r²SCAN predicts that monoclinic caustic potash (KOH) in P2<sub>1</sub>/c, #14 has a C<sub>V</sub> at 50 K of 14.7 J/(mol K), a C<sub>V</sub> at 100 K of 32.7 J/(mol K), a C<sub>V</sub> at 200 K of 45.6 J/(mol K), a C<sub>V</sub> at 298 K of 51.9 J/(mol K), a C<sub>V</sub> at 600 K of 61.2 J/(mol K) and a C<sub>V</sub> at 1000 K of 65.7 J/(mol K). Experiment gives KOH (P21/m) a heat capacity of 64.9 J/(mol K) (298 K).

r2SCAN+rVV10 predicts that CdSe in R3m has an equilibrium volume at room temperature of 28.49 Å^3/atom, a mass density at room temperature of 5.58 g/cm^3, a static bulk modulus B<sub>0</sub> of 54 GPa, a 0 K bulk modulus of 53 GPa, a 300 K bulk modulus of 53 GPa and a heat capacity C<sub>p</sub> at room temperature of 48.2 J/(mol K). Measurements on CdSe (P63mc) find a volume of 28.05 Å³/atom (diffraction) and a density of 5.653 g/cm³. Measurements on CdSe (wurtzite (α), P63mc) find a heat capacity of 49.43 J/(mol K) (298.15 K). Measurements on CdSe (wurtzite, P63mc) find a bulk modulus of 53.7 GPa.

r²SCAN predicts that monoclinic Zr<sub>3</sub>Ni<sub>2</sub>Pd<sub>2</sub>Sb<sub>4</sub> in Pm, #6 has an energy above the hull (EAH) of 108 meV/atom, a cohesive energy E<sub>c</sub> of 4.74 eV/atom, an electronic DOS g(E<sub>F</sub>) of 0.29 per eV per atom, a band-structure Sommerfeld coefficient γ<sub>band</sub> of 7.5 mJ/(mol K²), a crystal density of 8.22 g/cm^3 and a heat of formation with spin-orbit effects included of -0.670 eV/atom.

r2SCAN+rVV10 predicts that amorphous Ge24Te40Se36 (remark: a learned potential made the glass) has a S<sub>vib</sub> at room temperature of 5.35 k_B per atom and a ZPVE of 23.8 meV/atom.